According to r²SCAN, GaHfNi [P6̄2m] has a volume of 15.1 Å³/atom. At the rVV10 level, SSeTe₂Zr₂ [P3m1] shows a density of states within about 0.2 eV of the Fermi level of 0.218 states/eV per atom, a shear modulus (Hill average) of 18.37 GPa, a Young's modulus (Hill average) of 46.24 GPa, an elastic constant C11 of 84.63 GPa, an elastic constant C12 of 21.29 GPa and an elastic constant C13 of 14.24 GPa. According to HSE, the Bi₄La₂O₉ (201) surface [C2] (O termination above Bi and O, from the bulk band edges) has a surface ionization energy of 5.54 eV. At the GGA-PBEsol level, AuCCrLu₂ [P4/mmm] (under an applied pressure of 4 GPa) (remark: without LO-TO splitting) shows a highest zone-center phonon frequency of 698 cm-1. According to r²SCAN, B₂O₆Sr₃ [Pnnm] has a bulk modulus of 85 GPa. According to r²SCAN, CuMoPd₂ [P4/mmm] has an absorption of a small sphere in water (400 to 700 nm) of 9.8 μm²/μm³ and an absorption of a small sphere in water (700 to 1350 nm) of 4.1 μm²/μm³. At the HSE level, Si₇Zr [Fm3̄m] (cell parameters taken from ZrAl₇) (remark: doubtful) shows a density of states within about 0.2 eV of the Fermi level of 0.405 states/eV per atom. At the r²SCAN level, Al₃CaLuO₇ [P2₁] shows an electrons per atom (filled shells, Lu 5d) of 1.1, a band centre from the valence band top (filled shells, Lu 5d) of -2.32 eV, an electrons per atom (filled shells, Lu 4f) of 14, a band centre from the valence band top (filled shells, Lu 4f) of -1.81 eV, an electrons per atom (filled shells, Al 3p) of 0.7 and a band centre from the valence band top (filled shells, Al 3p) of -3.05 eV. According to r²SCAN, the Mössbauer signal from 193Ir nuclei in FeIrRh [I4mm] has an isomer shift against Ir metal (Ir) of 0.53 mm/s. At the PET-OMat-S (machine-learned potential) level, Co₂Fe₃Mn₂Pt [C2/m] (+3.6% [001] uniaxial strain) shows a volume of 12.7 Å³/atom. At the a dielectric-dependent hybrid + SOC level, BaSnO3/Ba0.5Sr0.5HfO3 on LaInO3(001) shows a hole barrier from the first layer into the second of -0.0728 eV, a theoretical first layer's gap of 3.04 eV and a theoretical second layer's gap of 6.00 eV. According to MACE-MPA-0 (machine-learned potential), Al₂Mg₄NiPd [P6̄m2] (3/3 SL) has a formation energy of -0.35 eV/atom. According to r2SCAN+U, CaF₅Mn [C2/c] has a highest mode slope of 8.9 cm-1/GPa, a highest mode Gruneisen parameter of 1.05, a least Gruneisen parameter of modes from 50 cm-1 of -7.1 and a bulk modulus of 75 GPa. As measured, As2BaCr2 (I4/mmm) has a band gap of 0 eV (ThCr2Si2 type tetragonal, metallic, no gap). At the GGA-PBEsol level, As₂BaCr₂ [I4/mmm] shows a theoretical band gap of 0.00 eV. According to r2SCAN+rVV10 with HSE06 band edges, the point defect Pm_Na in Na₂SiO₂(OH)₂·4H₂O [P1̄] (Wyckoff position 2i (0.13, 0.31, 0.16), at the chemical potential limit that most favours the defect) (remark: further charges may be stable) has a formation energy with Fermi level at valence band top (charge +2) of -2.92 eV, a formation energy with Fermi level at valence band top (charge +1) of 1.74 eV and a formation energy with Fermi level at valence band top (charge 0) of 4.68 eV. At the LAK level, O₁₂Sc₆W [R3̄] (remark: doubtful) shows a mean electron effective mass of 4.86 m_e. At the r2SCAN+rVV10 level, AgBr₄Te [Cccm] shows a band centre from the Fermi level (filled shells, Br 4p) of -3.03 eV. According to r²SCAN, Ba₃Ga₁₀GeO₂₀ [C2/m] has a mean electron effective mass of 0.34 m_e. According to r2SCAN+U, Ac₂CoO₆Zn [R3̄] has an electrons per atom (filled shells, Zn 3d) of 9.9, a band centre from the valence band top (filled shells, Zn 3d) of -4.91 eV, an electrons per atom (filled shells, Co 3d) of 6.9, a band centre from the valence band top (filled shells, Co 3d) of -3.39 eV, an electrons per atom (filled shells, Ac 6d) of 1.1 and a band centre from the valence band top (filled shells, Ac 6d) of -2.60 eV. According to r2SCAN shifted to the HSE06 gap, BiInO₃ [Pnma] has a refractive index at 589 nm (along a) of 2.39, a refractive index at 589 nm (along b) of 2.41 and a refractive index at 589 nm (along c) of 2.43. At the r²SCAN level, Hf3GaC [Cmcm] shows a formation energy of -0.77 eV/atom. According to HSE, BaSe₃Zr [I4/mcm] has a theoretical band gap of 1.37 eV. According to r2SCAN+rVV10, CePI [C2/m] has an energy above hull of 71 meV/atom, a cohesive energy of 4.57 eV/atom, a density of 5.02 g/cm³ and a formation energy with spin-orbit coupling of -1.445 eV/atom. At the rev-vdW-DF2 level, MoPt₃ [Pm3̄m] shows a net magnetic moment of 0.39 μB/atom. According to GGA-PBEsol, AgCl₃Mg [R3̄] (under biaxial strain of +3% in the (0001) plane) has an energy relative to the unstrained cell of -0.523 meV/atom and a mean in-plane stress, positive in tension of 1.671 GPa. At the GGA-PBEsol level, LaS₂Sc [P4/mmm] shows a volume of 21.4 Å³/atom. According to HSE, SrAlCr2O8 [Cm] has a theoretical band gap of 0.36 eV. At the r2SCAN+rVV10 level, the As₂In₃LiS₂ (100) surface [P4̄m2] (remark: may be polar) shows a surface energy of 0.74 J/m2. According to GGA-PBEsol, GaMg₂Sn [I4/mmm] has an elastic constant C13 of 39.21 GPa, an elastic constant C33 of 85.50 GPa, an elastic constant C44 of 14.10 GPa, a Drude plasma energy (mean over directions) of 9.346 eV, a Drude plasma energy (in the basal plane) of 9.798 eV and a Drude plasma energy (along c) of 8.370 eV. At the r²SCAN level, CS₄Y₅ [I4/mmm] shows a colour CIELAB (L*) of 62, a colour CIELAB (a*) of -1, a colour CIELAB (b*) of 19 and a colour CIELAB (C*) of 19. According to r2SCAN+U, MnSe3O9 [Cc] has a net magnetic moment of 0.00 μB/atom. According to r²SCAN, a small electron polaron in chalcopyrite As₂MgSi (remark: no self-trapped carrier was found) has a trapping energy of 0.00 eV.